## CoTeO3 (space group Pnma), double counting: following, kelvin: 600
PBEsol+DMFT at 600 K results
magnetic-ion share of the DMFT DOS at the gap edge where that share is smaller (0 if gapless or if a wide band sets the gap): 34 %
mean persistent Co moment (DMFT): 2.9 Bohr magnetons

## fluorite CdF₂ (space group Fm-3m, No. 225)
PBEsol+D3(BJ) results
average volume per atom: 13 Å³ per atom
measured: volume = 13.03 Å³/atom (diffraction)

## KNbO₂ (space group P6₃/mmc, No. 194)
PBE0@PBE results
calculated smallest direct gap: 2.927 eV

## Na₂CdSe₂ (space group Iba2, No. 45)
HSE06 results
magnetization M: 0.0 μB/atom

## 3R-WS2 (space group R3m), sheet, 2 layers
PBE+D3(BJ) results
energy of cleavage: 0.6 J/m²

## Ti (space group P6/mmm, No. 191)
PBEsol results
incompressibility: 120 GPa
measured: bulk modulus = 107 GPa (equation of state from high pressure-temperature diffraction)

## scheelite-type AgTcO4 (space group I41/a)
r2SCAN results
electronic contribution to the dielectric constant: 5.12
frequency of the lowest-lying optical mode: 70 cm⁻¹
highest Γ-point phonon frequency including LO–TO splitting: 918 cm⁻¹
wavenumber span over which the real part of the dielectric function ε1 is negative, within 770 to 1250 cm⁻¹: 42 cm⁻¹

## AcSbO (space group P4/nmm, No. 129)
r²SCAN+rVV10, for the best-conducting or the mean polarisation results
remark: above a zero of ε1 at 3.65 eV that is too damped to count
first plasmon energy Ep (best-conducting or mean polarisation): 11.18 eV

## RhAgCu₂ (space group P4/mmm, No. 123), lattice fixed to that of NiAgCu₂
r2SCAN results
remark: without LO-TO splitting
highest Γ-point phonon frequency: 274 cm⁻¹

## Ti₂RuAl (space group Fm-3m, No. 225)
PBEsol results
average volume per atom: 15 Å³ per atom

## CoAuAl₂ (space group Fm-3m, No. 225)
PBEsol results
incompressibility: 165 GPa

## Er₄EuFe₂B₇ (space group Cmmm, No. 65)
PBE+U results
lattice constant a: 8.069 Å
b: 14.25 Å
lattice parameter c: 3.764 Å

## Rb₂Zn₂TeS₄ (space group C2/m, No. 12)
r2SCAN results
electronic contribution to the dielectric constant: 5.22

## YRhSi (space group I4₁md, No. 109)
r2SCAN results
magnetization M: 0.0 μB/atom

## LaYBr₂ (space group P-3m1, No. 164)
PBEsol results
bulk resistivity at room temperature: 26 uOhm cm

## LiAlCl₄ (space group I-4, No. 82)
GW (G₀W₀@r²SCAN) results
calculated VBM–CBM gap: 9.1 eV

## KPdO (space group Cmme)
vdW-DF3-opt2 results
crystal density: 5.14 g/cm^3
energy relative to competing phases: 228 meV per atom
density of states at the Fermi energy: 0.65 per eV per atom

## NaBiTi₂O₆ (space group Cmc2₁, No. 36)
r²SCAN+rVV10 results
formation energy from the elements: -2.7 eV per atom

## YSeCl₇ (space group R3, No. 146)
r²SCAN+D4 results
crystal density: 2.69 g/cm^3
energy relative to competing phases: 118 meV per atom

## Cs₂WBr₆ (space group Fm-3m, No. 225)
r²SCAN+rVV10 results
crystal density: 5.10 g/cm^3
energy relative to competing phases: -57 meV per atom
cohesion energy: 3.41 eV per atom

## TiN
GFN1-xTB (tight binding) results
average volume per atom: 9 Å³ per atom
measured: volume = 9.51 Å³/atom (diffraction)

## SrCu2ThS4 (space group Pc)
r2SCAN results
magnetization M: 0.0 μB/atom

## ZrTiSn2S8 (space group P2), sheet, 1 layer
PBE+D3(BJ) results
energy of cleavage: 0.4 J/m²

## Ba3Pb5S8 (space group Pmm2)
r²SCAN+rVV10 results
formation energy from the elements: -1.3 eV per atom